Measured properties

In the laboratory, ZrPd2In (Fm-3m, Z = 4, polycrystal, powder XRD) shows a unit cell volume of 279 Å³. In the laboratory, Rb2O (fluorite, Fm-3m, 12 atoms per cell, X-ray diffraction) shows a unit cell volume of 306 Å³. In the laboratory, BaFe12O19 (magnetoplumbite (M-type), P63/mmc, 64 atoms per cell, 298 K) shows a unit cell volume of 698 Å³. According to lab measurements, GdSiRu2C (Cmcm, Z = 4, 293 K, diffraction) has a unit cell volume of 303 Å³. According to lab measurements, Y3Ga5O12 (garnet, Ia-3d, Z = 8) has a unit cell volume of 1850 Å³. According to lab measurements, La2SrCu2O6 (I4/mmm, Z = 2) has a unit cell volume of 298 Å³. In the laboratory, Co3BO5 (Pbam, Z = 4, diffraction) shows a unit cell volume of 341 Å³. In the laboratory, CaCd2 (C14, P63/mmc, 12 atoms per cell) shows a unit cell volume of 300 Å³.